crystal	space group	case	method	remark	result	expt.
TiSn3O8	Immm	Dy on Sn's site, site 2b at 0 0.5 0.5	r²SCAN with HSE06 band edges	further charges may be stable; 4f levels left out	acceptor level (1-/0) above Ev 0.54 eV; acceptor level (1-/0) below Ec 3.22 eV	-
V-Fe-Ru compound V5Fe4Ru	P4/mmm	-	r2SCAN meta-GGA	-	wavelength at the reflectance minimum 540 nm; dip reflectivity R_dip 50 %	-
Np2S3 (neptunium sesquisulfide)	Pnma	-	r2SCAN meta-GGA	-	shortest Np–S bond length 2.83 angstrom	-
RbAg2ReCl8	P-1	-	r²SCAN+rVV10	-	spontaneous magnetization 0.077 T; electron spin polarisation at εF 96 %	-
Ti-Hg compound Ti2Hg	I4/mmm	-	OFR2	-	electronic DOS in a window of about ±0.2 eV centered on the Fermi energy 0.844 states/eV per atom; mean Fermi speed 2.577 10⁵ m/s	-
cadmium tin phosphide chalcopyrite	-	-	DFT (PBEsol)	without LO-TO splitting	highest phonon wavenumber at q = 0 (without LO–TO splitting) 339 cm^-1	-
Sr2Sn3O8	P63mc	-	r2SCAN meta-GGA	-	one-dimensional r.m.s. amplitude of vibration of strontium atoms at 298 K 0.089 angstrom; one-dimensional r.m.s. amplitude of vibration of tin atoms at 298 K 0.074 angstrom; one-dimensional r.m.s. amplitude of vibration of oxygen atoms at 298 K 0.092 angstrom	-
PbTiO3/KTaxNb1−xO3 (x = 0.5) heterojunction (substrate: SrTiO3(001))	-	-	a dielectric-dependent hybrid + spin-orbit coupling	this method failed a lab check: barrier for electrons	conduction band step from the first layer to the second layer -0.244 eV	-
RbCoCl3	P63/mmc	-	HSE06 hybrid DFT	-	calculated Eg^dir 4.31 eV	-
Li2B2Se5	C2/c	-	r²SCAN + spin-orbit coupling	-	intrinsic conductivity normalised by the scattering time τ along the axis of highest σ at 900 K 5e-05 ×10¹⁸ per Ω m s; undoped conductivity-to-relaxation-time ratio in the second most conductive principal direction at 900 K 4e-05 ×10¹⁸ per Ω m s; σ3/τ (undoped, 900 K) 1.6e-05 ×10¹⁸ per Ω m s	-
Fe-Co-Pt-Ni compound Fe5Co2Pt2Ni	P4mm	-	SevenNet-l3i5 (machine-learned potential)	-	bulk modulus B0 88 GPa	-
C14 Laves phase HoRe2	-	-	r2SCAN meta-GGA	-	holmium 5d density of states at the Fermi energy per eV per holmium atom 0.36; rhenium 5d density of states at the Fermi energy per eV per rhenium atom 0.76	-
La2NiPt4As3	P-4m2	-	r2SCAN meta-GGA	-	Ni quadrupolar coupling magnitude 9.37 MHz; highest Ni NQR frequency 4.68 MHz	-
CdUF6	Fm-3m	-	r²SCAN+U	-	average Bader volume of Cd 14.5 Å^3; average Bader volume of U 17.8 Å^3; average Bader volume of F 17.6 Å^3	-
NiAs-type BaO	P63/mmc	O vacancy	r²SCAN with HSE06 band edges	further charges may be stable	double donor level (1+/2+) above Ev 2.14 eV; double donor level (1+/2+) below Ec 1.67 eV; donor level (0/1+) above Ev 3.35 eV; donor level (0/1+) below Ec 0.46 eV	-
zirconium nickel antimonide ZrNi4Sb	F-43m	(001)-plane biaxial strain: +1.2%	HSE03	-	electronic DOS in a window of about ±0.2 eV centered on the Fermi energy 0.143 states/eV per atom; spin polarisation near the Fermi level -3.06 %; max. atomic spin moment ms 0.464 Bohr magnetons	-
strontium gold germanide SrAu11Ge	C2/m	-	r2SCAN meta-GGA	-	ε1 at 633 nm -11; imaginary dielectric function ε2(633 nm) 13	-
Ba-Pt-Cu compound Ba2Pt5Cu5	Pmmm	-	r2SCAN meta-GGA	-	density of states at the Fermi level 0.29 per eV per atom	-
lanthanum silver tin telluride LaAgSnTe3	Cmcm	-	r²SCAN+rVV10	-	mean atomic volume 31 A^3/atom	-
Zr-Al compound Zr3Al2	P4_2/mnm	-	r2SCAN meta-GGA	-	L* (CIELAB colour) 72; a* (CIELAB colour) 2; CIE 1976 b* coordinate -1; C* 2	-
radium mercury antimonide Ra2HgSb2	Ibam	-	r²SCAN+rVV10	-	mean atomic volume 40 A^3/atom	-
Sr4BiPO	I4mm	-	r²SCAN+rVV10	-	basal-plane hole effective mass 0.32 m₀; mh* (∥ c) 28 m₀	-
CaTa2O3(PO4)2	C2/c	-	r2SCAN meta-GGA	-	√⟨u_a²⟩ of Ca at 298 K 0.099 angstrom; b-axis RMS displacement of Ca at 298 K 0.079 angstrom; rms displacement of Ca along c at 298 K 0.092 angstrom; √⟨u_a²⟩ of Ta at 298 K 0.060 angstrom; b-axis RMS displacement of Ta at 298 K 0.062 angstrom; rms displacement of Ta along c at 298 K 0.063 angstrom	-
Ba2Pd	Pnma	-	r2SCAN meta-GGA	-	calculated density 5.56 g/cm³; E_hull (compound itself excluded from the hull) 81 meV atom⁻¹; cohesive energy Ec 3.10 eV per atom; DOS(EF) 0.77 per eV per atom	-
Fe2Te4O11	P2_1/c	-	r²SCAN+U	-	mean atomic volume 14 A^3/atom	volume = 14.27 Å³/atom (diffraction)
Y2Ni2Cu2ZnCd	Pc	2 + 2 superlattice	r2SCAN meta-GGA	-	electronic DOS in a window of about ±0.4 eV centered on the Fermi energy 0.560 states/eV per atom	-
W-Ag compound W5Ag2	C2/m	(110) surface plane, 8.7 Å slab	DFT (PBEsol)	-	surface formation energy 2.9 J m⁻²	-
vanadium telluride V2Te3	P-1	-	r2SCAN meta-GGA	-	elastic constant C44 30.2 GPa; elastic constant C55 26.4 GPa; elastic constant C66 37.9 GPa; elastic constant C15 6.4 GPa; elastic constant C16 -6.2 GPa	-
calcium cobalt zirconium oxide CaCoZr2O6	R-3	-	HSE06 hybrid DFT	-	calculated band gap 4.3 eV	-
La-Mg-Cu compound LaMgCu4	F-43m	-	r2SCAN meta-GGA	-	E_form -0.1 eV per atom	-
BeZnS2	Pmn21	-	DD-r²SCANH	-	calculated minimum direct band gap 4.409 eV	-
1L WSSe (Se side down) on a Sn(101) electrode	-	-	r²SCAN+rVV10	-	unrelaxed W_sep 0.355 J m⁻²; out-of-plane spacing between the 2D layer and the electrode 3.22 angstrom; WF of the contact 4.391 eV; E_vac(with sheet) − E_vac(without sheet) 0.728 eV	-